1. Nb6InSb in Pm-3: r2SCAN permittivity at 633 nm (ε2) 25
2. Hf2Pd2Cu2InAl in P-4m2: r2SCAN plasma frequency 4.03 eV, rms Fermi velocity 5.36 ×10⁵ m/s, resistivity times mean free path 17.1 ×10⁻¹⁶ Ω m², lowest plasma frequency 3.79 eV, highest plasma frequency 4.14 eV, resistivity times mean free path along best axis 16.2 ×10⁻¹⁶ Ω m²
3. Lu2MnTiO6 in P21/c: r2SCAN+U shifted to the HSE06 gap refractive index at 589 nm (nearly perpendicular to the ab plane) 2.20, refractive index at 589 nm (at 10° from a) 2.26, refractive index at 589 nm (along b) 2.30
4. CrTaF6 in Fm-3m: HSE06 sizes of the largest moments within atomic spheres (Cr) 3.98 μB
5. Ge5STe4 in R-3m: r2SCAN density 5.982 g/cm³, mean distance to the nearest neighbour 2.912 Å, lattice constant a 4.150 Å, lattice constant c 50.55 Å, mean distance from the Ge site to its 6 nearest neighbours 2.932 Å
6. Pd4PtSn10 in R-3m: r2SCAN reflectance (450 nm) 63 %, reflectance (550 nm) 67 %, reflectance (633 nm) 63 %, reflectance (650 nm) 62 %
7. AgMnF6 in P-1: r2SCAN+U net moment 0.2 μB per atom
8. Pm-3m Ti3InN(111)/P-3m1 HfTe2(0001) junction: r2SCAN+rVV10 work of separation 1.13 J/m², shortest distance across 2.72 Å, contact potential -0.236 eV
9. CdZnSbAs (11-1) surface in P21/c: r2SCAN surface energy 0.4 J/m²
10. Fm-3m Au(111)/Fm-3m MgO(100) junction, lattice match 2: r2SCAN+rVV10 shortest distance across 2.91 Å, interface dipole 1.23 eV
11. ordered LaGe0.25Si0.75 in Cm: r2SCAN (remark: metallic, and in good metals electrons carry most of the heat) bulk over shear modulus 1.52, longitudinal sound speed 4.65 km/s, transverse sound speed 2.75 km/s, mean sound speed 3.05 km/s, Debye temperature 306 K, minimum lattice thermal conductivity 0.64 W/(m K)
12. α-lithium nitridovanadate: r2SCAN volume 9 Å³ per atom [experimental value: volume = 9.29 Å³/atom (diffraction)]
13. Ra2CaReO6 in Fm-3m: r2SCAN net moment 0.1 μB per atom
14. Sc4BBr3Cl2 in C2/m: r2SCAN calculated band gap 0.0 eV
15. ReOsSi2P (111) surface in Pbcn: r2SCAN surface energy 2.1 J/m²
16. Zr2ON2 in P1: r2SCAN shifted to the HSE06 gap refractive index at 589 nm (at 46° from c) 2.67, refractive index at 589 nm (at 45° from a) 2.70, refractive index at 589 nm (at 55° from c) 2.72
17. L12 TaIr3 in Pm-3m: r2SCAN lattice constant a 3.898 Å, density 21.24 g/cm³, mean distance to the nearest neighbour 2.756 Å [experimental value: a = 3.889 Å (diffraction), density = 20.6 g/cm³ (approximate)]
18. Al2Te5 in C2/m: r2SCAN+rVV10 barrier to sliding 2.98 meV/Å², barrier to sliding, at the harder gap if there are two 2.98 meV/Å²
19. BaMnF5 in P212121: r2SCAN+U mean Bader charge (Ba) 1.76 e, mean Bader charge (Mn) 2.03 e, mean Bader charge (F) -0.76 e
20. Na2NpTe3 in C2/m: r2SCAN+rVV10 mean Bader charge (Na) 0.85 e, mean Bader charge (Np) 1.73 e, mean Bader charge (Te) -1.15 e
21. La3ReO8 in Cmcm: r2SCAN distance to the next valence band 0.00 eV
22. Ta2V0.333Mg0.667O6 in P42/mnm, chemically disordered alloy: HSE06 calculated band gap 1.6 eV
23. CaGa4O7 in C2/c: r2SCAN calculated band gap 3.3 eV
24. Ag2Zn9In in R-3m: r2SCAN shear modulus 16.9 GPa, Young's modulus 47.5 GPa, Poisson ratio 0.41, density 8.05 g/cm³, hydrostatic bulk modulus 84.0 GPa, universal anisotropy index 1.2